First-principles data

hexagonal PdCo<sub>3</sub>Sc<sub>2</sub> (#194)
functional: r2SCAN
scandium 3d occupation number per atom: 1.9
centre of gravity of the occupied Sc 3d states with respect to the Fermi energy: -2.18 eV
cobalt 3d occupation number per atom: 7.8
centre of gravity of the occupied Co 3d states with respect to the Fermi energy: -2.38 eV
palladium 4d occupation number per atom: 9.3
centre of gravity of the occupied Pd 4d states with respect to the Fermi energy: -3.85 eV

triclinic C<sub>16</sub>H<sub>10</sub>HgN<sub>4</sub>O<sub>2</sub> (#2)
functional: N12
reciprocal of the direction-averaged inverse hole effective mass: 2.000 mₑ

monoclinic CaEu<sub>2</sub>B<sub>2</sub>O<sub>6</sub> (#12)
functional: r2SCAN
m<sub>h</sub>* along a: 7.3 mₑ
b-axis hole effective mass: 16 mₑ

SrMgPH (P-6m2)
functional: AM05
remark: doubtful: the cell's symmetry or starting geometry may have kept it from a lower structure
theoretical energy gap: 1.44 eV

orthorhombic ZnHgSeTe (#31), (100) surface plane, slab thickness = 4.3 Å
functional: PBEsol
surface energy γ: 0.19 J/m²

orthorhombic PdZrGe (#62)
functional: r2SCAN
rms vibrational amplitude of Ge in the a direction at 298 K: 0.069 angstrom
square root of the b-axis mean-square displacement of Ge at 298 K: 0.065 angstrom
Ge c-axis RMS displacement at 298 K: 0.069 angstrom

monoclinic FeCuO<sub>3</sub> (#12)
functional: r²SCAN+U
volumetric mass density: 5.38 g/cm3
energy above the convex hull of competing phases: 141 meV atom⁻¹

orthorhombic PdO<sub>2</sub> (#58)
functional: r2SCAN
equilibrium crystal shape (ECS) elongation: 1.4
flatness of the equilibrium crystal shape: 1.03
percentage area of the main crystallographic form in the equilibrium habit: 50 %
weighted surface energy of the Wulff shape: 1.476 J/m²
nanoparticle formation energy (size 5 nm): -0.320 eV/atom
sphericity of the equilibrium crystal shape: 0.90

monoclinic La<sub>2</sub>CaSe<sub>4</sub> (#10), absolute temperature 300 K
functional: r²SCAN+rVV10
lattice contribution to the thermal conductivity parallel to a: 3.0 W m⁻¹ K⁻¹
κ<sub>lat</sub> (b axis): 3.9 W m⁻¹ K⁻¹
κ<sub>lat</sub> (c axis): 2.2 W m⁻¹ K⁻¹

CaNi4Ge6 (I-42m), (100) surface, 9.4 Å film
functional: PBEsol
WF: 4.45 eV

amorphous Si<sub>0.48</sub>B<sub>0.3</sub>Al<sub>0.14</sub>Sr<sub>0.08</sub>O<sub>1.7</sub>
functional: r²SCAN+rVV10
remark: a learned potential made the glass
gravimetric density: 2.448 g/cm3
Young's modulus (Y): 57.221 GPa
⟨CN_cation⟩: 3.934
average bond distance: 1.722 angstrom
formation energy relative to the pure elements: -2.890 eV/atom

KLi2Sb (Pmmn)
functional: MACE-MPA-0 (machine-learned potential)
E<sub>form</sub>: -0.56 eV/atom

Na3AuO (Pm-3m)
functional: SevenNet-0 (machine-learned potential)
polycrystalline longitudinal elastic wave velocity v<sub>l</sub>: 3.557 km/s
v<sub>t</sub> (polycrystal): 2.055 km/s
θ<sub>D</sub> from elastic constants: 250.4 K

trigonal Zn<sub>2</sub>MgAs<sub>2</sub> (#164)
functional: r2SCAN
average on-site harmonic force constant for magnesium: 40 N/m
average on-site harmonic force constant for zinc: 78 N/m
average on-site harmonic force constant for arsenic: 118 N/m

monoclinic Al<sub>2</sub>Ga<sub>2</sub>Mn<sub>3</sub> (#12)
functional: r2SCAN
maximum local magnetic moment: 3.25 μ_B
spontaneous magnetization: 0.00 T
absolute value of the spin polarization at E<sub>F</sub>: 0.00 %
energy by which FM order is favored over the best competing order: -84 meV per magnetic atom

Tl2PbMnBr6 (R-3)
functional: r²SCAN+U+rVV10
thallium 6s occupation number per atom: 2.0
centre of gravity of the occupied Tl 6s states with respect to the top of the valence band: -3.65 eV
thallium 6p occupation number per atom: 0.8
lead 6s occupation number per atom: 2.0
centre of gravity of the occupied Pb 6s states with respect to the top of the valence band: -6.63 eV
lead 6p occupation number per atom: 1.4

zinc-blende CuCl, geometry: r2SCAN
functional: CAM-B3LYP
theoretical energy gap: 5.48 eV
observed: band gap = 3.4 eV (0 K)

tetragonal Al<sub>4</sub>Ga<sub>3</sub>Ba<sub>2</sub>Ge (#115), +4.5% (001) biaxial strain, out-of-plane dimension fixed
functional: r2SCAN
average nearest-neighbor distance: 2.892 angstrom
shortest Ga–X distance (X in the first shell): 2.690 angstrom
maximum distance from Ga to its first-shell neighbors: 2.775 angstrom

orthorhombic Zn<sub>3</sub>HgS<sub>4</sub> (#31)
functional: r2SCAN
modulus of rigidity: 28.8 GPa
Young's modulus (Y): 76.4 GPa
Poisson's coefficient ν: 0.32
volumetric mass density: 5.19 g/cm3
bulk modulus (K): 72.6 GPa
universal elastic anisotropy index: 0.23

orthorhombic Ba<sub>2</sub>Ge (#62), N on the Ge site (N<sub>Ge</sub>)
functional: r²SCAN with HSE06 band edges
remark: further charges may be stable
(+1/0) defect level above the top of the valence band: 0.31 eV
(+1/0) defect level below the bottom of the conduction band: 0.00 eV

HfFeCoSn (F-43m)
functional: r2SCAN
λ at the reflectance dip: 670 nm
reflectivity at the dip: 41 %

γ-Zn<sub>11</sub>Rh<sub>2</sub>
functional: r2SCAN
DOS at E<sub>F</sub>: 0.28 per eV per atom

triclinic C<sub>11</sub>H<sub>7</sub>ClO<sub>3</sub> (#2)
functional: HSE06
theoretical energy gap: 3.87 eV

Cs2Rb2ZnBi2 (R-3m)
functional: HSE06
lattice parameter a: 11.20 angstrom
lattice parameter b: 6.466 angstrom
lattice constant c: 11.10 angstrom
volumetric mass density: 4.036 g/cm3
average nearest-neighbor distance: 3.350 angstrom
mean separation ⟨d⟩ between zinc and its 2 closest neighbors: 2.573 angstrom

HfGeO4 (Cmmm)
functional: r2SCAN
atomic volume: 10.9 A^3/atom
observed: HfGeO4 (I41/a): volume = 10.34 Å³/atom (diffraction)

Rb2NaCrH6 (Fm-3m)
functional: r2SCAN
theoretical energy gap: 3.00 eV

YbOsF6 (Fm-3m)
functional: r2SCAN
EFG V<sub>zz</sub> (F): 14.2 ×10²¹ V/m²
EFG asymmetry (F): 0.22

zinc-blende AlAs (#216)
functional: GW (G₀W₀@r²SCAN)
theoretical energy gap: 2.52 eV
observed: band gap = 2.16 eV (cubic, indirect)

orthorhombic CaSrSi (#62), absolute temperature 300 K
functional: r2SCAN
50% quantile of the κ<sub>L</sub>-weighted phonon frequency distribution for a 100 nm grain size: 56 1/cm
90% quantile of the κ<sub>L</sub>-weighted phonon frequency distribution for a 100 nm grain size: 179 1/cm

ZnSiAsP (I212121), self-trapped hole
functional: r2SCAN
remark: no self-trapped carrier was found
self-trapping energy E<sub>ST</sub>: 0.00 eV

ZrSe<sub>2</sub> (0001) (P-3m1) grown on Bi<sub>2</sub>O<sub>2</sub>S (110) (Pnnm)
functional: r²SCAN+rVV10
work of separation per unit area: 0.33 J/m²
shortest distance across the interface: 3.32 angstrom
interfacial dipole shift: 0.68 eV

trigonal In<sub>3</sub>Ir<sub>2</sub> (#164)
functional: r2SCAN
avg. Bader vol. (Ir): 22.3 Å³
avg. Bader vol. (In): 17.5 Å³